First-principles data

| Compound | Space group | System | observed | Method | Remark | Result |
|---|---|---|---|---|---|---|
| rhombohedral Ni3TiSb2(PO4)6 | R3 | - | - | r2SCAN+U | - | absolute local spin moment on Ni including SOC 1.71 μ_B; total spin moment M_spin with spin–orbit coupling (SOC) 2.00 μB per formula unit |
| Si–Sr–O–N glass (30.8 at.% Si, 13.2 at.% Sr, 18.5 at.% O and 37.5 at.% N) | - | - | - | r2SCAN+rVV10 | a learned potential made the glass | constant-volume specific heat (harmonic approximation, 100 K) 0.207 J/(g K); constant-volume specific heat (harmonic approximation, 150 K) 0.317 J/(g K); constant-volume specific heat (harmonic approximation, 200 K) 0.410 J/(g K); constant-volume specific heat (harmonic approximation, 250 K) 0.489 J/(g K); constant-volume specific heat (harmonic approximation, 300 K) 0.554 J/(g K); constant-volume specific heat (harmonic approximation, 400 K) 0.650 J/(g K) |
| orthorhombic indium monobromide | Cmcm | - | a = 4.46, b = 12.39, c = 4.73 Å (diffraction, on the paper's own axes) | SCAN | - | unit-cell parameter a 4.542 angstrom; b 12.482 angstrom; lattice parameter c 4.590 angstrom |
| Pr2Ti2O7 | P21 | - | - | r2SCAN | - | volume per atom 12.6 A^3/atom |
| Ag2LiAsTeSe3 | P1 | - | - | HISS+SOC | - | harmonic mean of the directional hole effective masses 0.338 m₀; mixing enthalpy with respect to I-4 Ag2LiAsSe4 and I-4 Ag2LiAsTe4 3.340 meV atom⁻¹ |
| monoclinic La4Si2PO8Cl | P2_1/m | - | - | HSE06 | - | calculated bandgap 3.21 eV |
| orthorhombic Ti2Cu3Ag3 | Pmm2 | (001)-plane biaxial strain: +1.2% | - | PBEsol | - | N(E) within ~0.2 eV of EF 0.700 states/eV per atom; E(ε) − E(0) 2.416 meV atom⁻¹; average in-plane stress (tensile positive) 2.656 GPa |
| orthorhombic InGa4AlP6 | Pmm2 | - | - | HSE06 | - | volume per atom 21.2 A^3/atom |
| orthorhombic Cu3P4S3Br3 | Pnma | S vacancy (V_S), Wyckoff position 4c at (0.44, 0.25, 0.38), chemical potentials set by the host's decomposition phases | - | r2SCAN with HSE06 band edges | - | defect formation energy of the 0 charge state for EF at the valence band edge 1.17 eV; defect formation energy of the -1 charge state for EF at the valence band edge 3.14 eV; defect formation energy of the -2 charge state for EF at the valence band edge 5.65 eV |
| (011)-oriented orthorhombic U3Ni4Si4 surface | Immm | outermost layer U, subsurface Ni and Si | - | r2SCAN | - | vacuum work function 3.18 eV |
| monoclinic RuSbO4 | P2/c | - | - | r2SCAN | - | hole effective mass along b 1.2 m₀; effective mass of holes in the [10−1] direction 2.4 m₀; effective hole mass 7° away from the [101] direction 9.2 m₀ |
| tetragonal ZrIrCu2 | I4/mmm | - | - | r2SCAN | - | Vzz at the Zr nucleus 4.86 ×10²¹ V/m²; Zr quadrupolar asymmetry parameter ηQ 0.00; absolute value of eQV_zz/h at the zirconium nucleus 20.7 MHz; highest-frequency Zr NQR line 6.20 MHz; Vzz at the Cu nucleus -1.96 ×10²¹ V/m²; Cu quadrupolar asymmetry parameter ηQ 0.00 |